orthorhombic Ga4PAsSb2 (space group Amm2) / r2SCAN meta-GGA / energy of formation -0.3 eV/atom
hexagonal Mg2PtGa (space group P63/mmc) / r²SCAN+rVV10 / energy of formation -0.7 eV/atom
cubic In2Ge2Te7 (space group Fd-3m) / HSE06 hybrid DFT / energy of formation 0.2 eV/atom
SiI4 (space group Pa-3) / revTPSS (remark: it relaxed far from the starting structure) / energy of formation -0.4 eV/atom; vs experimental value: formation enthalpy = -45.3 kcal/mol (298 K)
orthorhombic La3AlTe6 (space group Cmc21) / r²SCAN+rVV10 / energy of formation -1.5 eV/atom
tetragonal Sc2IrAuC (space group P4/mmm) / r2SCAN meta-GGA / energy of formation -0.8 eV/atom
hexagonal SrLaSi4N7 (space group P63mc) / r2SCAN meta-GGA / energy of formation -1.3 eV/atom
tetragonal GaSnBi (space group I4mm) / r2SCAN meta-GGA / energy of formation 0.2 eV/atom
C7H6AgF3N4O3S (space group P21) / r²SCAN+rVV10 / energy of formation -0.5 eV/atom
monoclinic Cs5AgF6 (space group C2/m) / r2SCAN meta-GGA / energy of formation -2.5 eV/atom
Ba2AlTaO6 (space group Fm-3m) / SCAN+rVV10 / energy of formation -3.4 eV/atom
rhombohedral germanium selenide (space group R3m) / r2SCAN meta-GGA / energy of formation -0.2 eV/atom; vs experimental value: GeSe (Pnma): formation enthalpy = -50.3 kJ/mol (298.15 K, fluorine combustion calorimetry)
monoclinic HfTaS2Se2 (space group Cm) / optB88-vdW / energy of formation -1.3 eV/atom
monoclinic cerium disilicate (space group P21/c) / r²SCAN+U / energy of formation -3.6 eV/atom
monoclinic samarium iodate (space group P21/c) / r2SCAN meta-GGA / energy of formation -1.1 eV/atom; vs experimental value: Sm(IO3)3 (phase not stated): formation enthalpy = -330 kcal/mol (298 K)
hexagonal HfTiBiAs (space group P-6m2) / r2SCAN meta-GGA / energy of formation -0.7 eV/atom
trigonal NaSr3Ta2O9 (space group P-3m1) / DFT-LDA (remark: doubtful: it includes the strain energy of another functional's geometry) / energy of formation -3.2 eV/atom
orthorhombic CuCdGaS3 (space group C2221) / r2SCAN meta-GGA / energy of formation -0.7 eV/atom
tetragonal Sr2CuPtO6 (space group I4/m) / r²SCAN+U / energy of formation -1.7 eV/atom
orthorhombic Ba2In2Se5 (space group Pbca) / optB86b-vdW / energy of formation -1.3 eV/atom
monoclinic Li2Mn3GaO8 (space group C2/m) / r²SCAN+U / energy of formation -2.1 eV/atom
trigonal BaCeZn2Si2 (space group P-3m1) / r2SCAN meta-GGA / energy of formation -0.6 eV/atom
Bi4Te5 (space group R3m) / r²SCAN+rVV10 / energy of formation -0.2 eV/atom; vs experimental value: Bi4Te5 (P-3m1): formation enthalpy = -149.2 kJ/mol (powder, 298 K, EMF of concentration cells)
triclinic C26H32N6NiO8 (space group P-1) / r²SCAN+rVV10 / energy of formation -0.2 eV/atom